Sc$_3$AsO$_6$ (P$\bar{3}$)
functional: r2SCAN+D4
lowest optical phonon frequency ω$_{opt}$(Γ): 88 cm^-1
frequency of the highest optical mode at the Γ point (LO–TO splitting included): 791 cm^-1
smallest principal static dielectric constant: 9.00

ordered Mg$_{0.5}$Cd$_{0.5}$Se (R3m)
functional: GGA-PBEsol
stiffness matrix element C33: 77.49 GPa
stiffness matrix element C44: 13.02 GPa
ν$_H$: 0.362
aggregate compressional wave velocity V$_P$: 3.944 km s⁻¹
v$_t$ (polycrystal): 1.832 km s⁻¹
Debye temperature from elastic wave velocities: 204.3 K

Cr$_2$SbO$_6$ (P4$_2$/mnm)
functional: PBE+U
ΔH$_f$: -2.01 eV atom⁻¹

GaZrRh$_2$ (I4/mmm)
functional: GGA-PBE
D$_{calc}$: 9.62 g cm⁻³
atomisation energy per atom: 5.94 eV atom⁻¹
density of states at the Fermi level: 0.28 per eV per atom

CsSrF3 (Pm-3m)
functional: PET-OMat-S+D3(BJ) (machine-learned potential)
softest optical mode frequency at q = 0 (negative if unstable): 43.63 cm^-1

HgICl (Cmcm)
functional: r2SCAN+D4
total magnetic moment per atom: 0.00 μB/atom

CdPoO3 (Pna21)
functional: GGA-PBEsol
ΔH$_f$: -1.09 eV atom⁻¹

3C-SiC (F-43m)
functional: PBEsol on HSE06 bands with spin–orbit coupling
directionally averaged electron mobility at 300 K: 2060 cm² V⁻¹ s⁻¹
directionally averaged hole mobility at 300 K: 167.5 cm² V⁻¹ s⁻¹
observed: electron mobility 800 cm²/(V s) (295 K, Hall mobility), hole mobility 0.004 m²/(V s) (3C, 300 K)

Ga2PAs (P3m1), +1.5% shear strain between [11-20] and [1-100]
functional: HSE06@PBE
computed direct gap E$_g$,dir: 1.563 eV
observed: GaP0.5As0.5 (alloy, F-43m): smallest direct gap 2.04 eV (polycrystal, 1e+17 carriers per cm³, 300 K, electroreflectance)

maleevite (BaSi$_2$B$_2$O$_8$)
functional: r²SCAN
low-frequency dielectric constant: 7.1

CNBr (Pmmn)
functional: r2SCAN+D4
total magnetic moment per atom: 0.00 μB/atom

Ir$_3$RhGe$_2$Si$_2$ (Pm)
functional: r²SCAN
shear modulus G: 71 GPa
Young's modulus of elasticity: 190 GPa

AlLiSi$_2$O$_6$ (C222)
functional: r2SCAN+rVV10
D$_{calc}$: 2.39 g cm⁻³
ΔE vs. competing phases: 30 meV per atom
atomisation energy per atom: 6.26 eV atom⁻¹
observed: AlLiSi2O6 (spodumene, C2/c): density 3.15 g/cm³ (specific gravity)

ordered Cd$_{0.5}$Zn$_{0.5}$Te (P$\bar{4}$m2)
functional: GGA-PBEsol
D$_{calc}$: 5.803 g cm⁻³
mean NN distance: 2.685 Å
a-axis lattice constant: 4.428 Å
lattice constant c: 6.319 Å
avg. NN distance at the Cd site (4 neighbors): 2.796 Å

Li–S pair defect (host: Ga$_{19}$In$_{17}$N$_{36}$, thickness: 10 nm)
functional: VASP (PBE+U)
trap level above the valence band edge: 0.8446 eV
activation energy for electron capture: 0.0894 eV
base-10 logarithm of the SRH lifetime τ$_{SRH}$: -9.07 s

Al$_3$Cd$_5$B$_4$ (P$\bar{6}$m2)
functional: r²SCAN
D$_{calc}$: 6.34 g cm⁻³
ΔE vs. competing phases: 68 meV per atom
atomisation energy per atom: 3.37 eV atom⁻¹
density of states at the Fermi level: 0.22 per eV per atom

YSeH (P-6m2), +1.5% biaxial strain in the (0001) plane, other dimensions held
functional: GGA-PBE
low-frequency dielectric constant: 15.3

CsGa3 (I-4m2)
functional: GGA-PBE
D$_{calc}$: 5.21 g cm⁻³
ΔE vs. competing phases: -28 meV per atom
atomisation energy per atom: 2.31 eV atom⁻¹
density of states at the Fermi level: 0.01 per eV per atom

Ti2SiO5 (I41/amd)
functional: r²SCAN
D$_{calc}$: 3.64 g cm⁻³
ΔE vs. competing phases: 19 meV per atom
atomisation energy per atom: 6.62 eV atom⁻¹

AlSc$_2$YN$_4$ (Cmmm)
functional: r²SCAN
D$_{calc}$: 4.745 g cm⁻³
mean NN distance: 2.206 Å
a-axis lattice constant: 6.342 Å
unit cell dimension b: 9.076 Å
lattice constant c: 3.183 Å
avg. NN distance at the Al site (6 neighbors): 2.158 Å

SrCd2P2 (P-3m1)
functional: GGA-PBEsol
softest optical mode frequency at q = 0 (negative if unstable): 71.95 cm^-1
orientation-averaged phonon thermal conductivity at 300 K: 4.121 W/(m K)
phonon thermal conductivity perpendicular to the c-axis at 300 K: 4.582 W/(m K)
c-axis component of the lattice thermal conductivity tensor at 300 K: 3.199 W/(m K)
lattice thermal conductivity (κ$_{xx}$ + κ$_{yy}$ + κ$_{zz}$)/3 at 300 K with one isotope per element: 4.225 W/(m K)

CsBaBr3 (R3c)
functional: r2SCAN+U ΔSCF, scaled to measurement
energy of the first 4f → 5d absorption band of Eu²⁺: 3.01 eV
Eu²⁺ 5d–4f emission energy: 2.72 eV

K3Cr4F12 (R-3m)
functional: r2SCAN+U+rVV10
total magnetic moment per atom: 0.79 μB/atom

ordered CsSn$_{0.5}$Ge$_{0.5}$Br$_3$ (Pm)
functional: r2SCAN+rVV10
D$_{calc}$: 4.27 g cm⁻³
ΔE vs. competing phases: 20 meV per atom
atomisation energy per atom: 3.09 eV atom⁻¹